Calculated properties

According to DFT-r2SCAN, CuAsP (P21/c, #14) (remark: without LO-TO splitting) has a top zone-centre optical mode of 373 1/cm. At the DFT-PBEsol level, InGaPAs (R3m, #160) shows a unit cell dimension a of 4.081 Å, a lattice constant c of 20.00 Å, a density ρ of 5.017 g/cm^3 and a mean nearest-neighbor separation of 2.427 Å. According to r²SCAN+rVV10, a nanosheet of BN (boron nitride) (Fmm2, #42) (2-layer slab) has an E_vac − E_VBM of 5.98 eV. According to DFT-HSE06, KYP2S6 (P21, #4) has a theoretical band-gap energy of 3.63 eV. According to DFT-r2SCAN, LuThPd2 (Amm2, #38) has a density ρ of 11.32 g/cm^3, a decomposition energy (negative if stable) of -11 meV/atom, a cohesion energy of 5.49 eV/atom and a DOS(EF) of 0.76 per eV per atom. According to DFT-r2SCAN, NaMgH3 (sodium magnesium hydride) (R-3c, #167) has an average volume per atom of 11.0 Å^3/atom. In the lab, NaMgH3 (Pnma) shows a volume of 11.38 Å³/atom (diffraction). At the VASP (PBEsol) level, GaAs doped to 10^18 cm⁻³ with zinc and grown at 400 °C with the anion chemical potential a fraction 0.5 of the way from the anion-poor to the anion-rich limit shows a log₁₀ of the valence-band hole concentration in cm⁻³ of 17.95, a log₁₀(solubility/cm⁻³) of 20.11 and a solute supersaturation Δμ of -0.572 eV. At the PET-MAD-S 1.6+D3(BJ) (machine-learned potential) level, Ta3N5 (Cmcm) (-3% biaxial strain in the (001) plane, other dimensions held) shows a strain energy of 44.75 meV/atom and a mean in-plane normal stress in the tension-positive convention of -20.24 GPa. According to anisotropic Eliashberg theory in PBEsol, LiBeB (P21/m, #11) has a Tc obtained by solving the anisotropic Eliashberg equations of 0.0 K. At the MACE-MPA-0 (machine-learned potential) level, Mo3Ag (Pm-3n, #223) shows a formation enthalpy of 0.37 eV/atom. At the DFT-PBEsol level, B3 zinc oxide (-2% isotropic strain within the (001) plane) shows an electron effective mass m* of 0.12 m0. When unstrained ZnO (P63mc) is measured, the electron mass is 0.3 m_e. At the DFT-HSE06 level, BiMg2O2(PO4) (Pnma, #62) shows a theoretical minimum direct band gap of 5.08 eV and a theoretical band gap including spin-orbit coupling of 4.64 eV. According to r²SCAN+U, FeVO3 (R-3) has a theoretical minimum direct band gap of 0.76 eV. At the DFT-PBEsol level, PbSb2O6 (P-31m) (+2% biaxial strain in the (0001) plane, other dimensions held) shows an electron effective mass m* of 0.41 m0. At the DFT-PBEsol level, D022 titanium trialuminide (P = 6 GPa) shows a unit cell dimension a of 3.755 Å, a lattice constant c of 8.411 Å, a density ρ of 3.607 g/cm^3, a mean nearest-neighbor separation of 2.655 Å, a minimum first-shell distance around Al of 2.655 Å and a longest Al bond length in the first coordination shell of 2.819 Å. In experiments on TiAl3 (D0_22, I4/mmm) at ambient pressure, a = 3.85, c = 8.59 Å. In experiments on TiAl3 (I4/mmm) at ambient pressure, the density is 3.36 g/cm³. At the DFT-PBEsol level, PtCu (P-6m2) shows an out-of-plane (c-axis) ρλ product of 12.33 10⁻¹⁶ Ω m². According to r²SCAN+rVV10, CuBeBr3 (C222, #21) has a theoretical band-gap energy of 2.68 eV. According to DFT-HSE06, SrPb3Se4 (Pm-3m, #221) has a theoretical band-gap energy of 0.84 eV. At the DFT-PBE level, Ca4S3O (Pm-3m, #221) shows a mean clamped-ion dielectric constant of 4.872, a n_avg (long-wavelength limit, mean over directions) of 2.207 and an extraordinary minus ordinary refractive index of 0.000. At the r²SCAN+D4 level, TaCO4 (Cmmm, #65) shows a frequency of the lowest-lying optical mode of 53 1/cm, a max. Gamma-point phonon frequency (incl. LO/TO splitting) of 1805 1/cm, a total hyperbolic bandwidth of 755 1/cm and a lowest IR-active phonon frequency of 121 1/cm. At the r²SCAN+D4 level, 1T-platinum diselenide shows an area-normalized exfoliation energy of 19.6 meV/Å^2, a monolayer ionization potential of 5.94 eV, a net sheet magnetisation of a free-standing layer of 0 μB per nm², a theoretical ΔE (lowest direct gap − fundamental gap, free-standing 1L) of 0.23 eV and a theoretical band gap increase from bulk to freestanding monolayer of 1.58 eV. According to linear response in PBEsol, BaPdTlBi (Cmcm) has an electron-phonon coupling strength of 0.79. According to DFT-PBEsol, Nb2WCN2 (P3m1, #156) (remark: doubtful) has a ρ(300 K) of 37.5 μΩ·cm. At the r²SCAN with the coupling to phonons level, Y2B3C5 (Amm2, #38) shows a Sommerfeld constant γ from r2SCAN of 7.29 mJ/(mol K²).